{"formula": "LaPd2Ga3", "sg": "P6/mmm", "xc": "the RPA on formation and cohesion (on r²SCAN's orbitals)", "ACFDT-RPA formation energy [eV per atom]": -0.806}
{"formula": "P4ScY3", "sg": "R-3m", "xc": "the RPA on formation and cohesion (on r²SCAN's orbitals)", "ACFDT-RPA formation energy [eV per atom]": -1.78, "cohesive energy E_coh from ACFDT-RPA [eV per atom]": 5.55}
{"formula": "Ta5Ga2P", "sg": "I4/mcm", "xc": "the RPA on formation and cohesion (on r²SCAN's orbitals)", "ACFDT-RPA formation energy [eV per atom]": -0.43, "cohesive energy E_coh from ACFDT-RPA [eV per atom]": 6.57}
{"formula": "C15 Co2Zr", "xc": "the RPA on formation and cohesion (on r²SCAN's orbitals)", "remark": "from hcp Zr and ferromagnetic hcp Co", "ACFDT-RPA formation energy [eV per atom]": -0.21, "experiment": "formation enthalpy -107 kJ/mol (298 K, direct synthesis calorimetry)"}
{"formula": "NiP", "sg": "Pbca", "xc": "the RPA on formation and cohesion (on r²SCAN's orbitals)", "ACFDT-RPA formation energy [eV per atom]": -0.36, "cohesive energy E_coh from ACFDT-RPA [eV per atom]": 4.16}
{"formula": "Be12Nb", "sg": "I4/mmm", "xc": "the RPA on formation and cohesion (on r²SCAN's orbitals)", "ACFDT-RPA formation energy [eV per atom]": -0.15, "cohesive energy E_coh from ACFDT-RPA [eV per atom]": 3.63, "experiment": "formation enthalpy -29.8 kcal/mol (298 K)"}
{"formula": "NbS (niobium monosulfide)", "sg": "P-6m2", "xc": "the RPA on formation and cohesion (on r²SCAN's orbitals)", "ACFDT-RPA formation energy [eV per atom]": -1.05, "cohesive energy E_coh from ACFDT-RPA [eV per atom]": 5.90}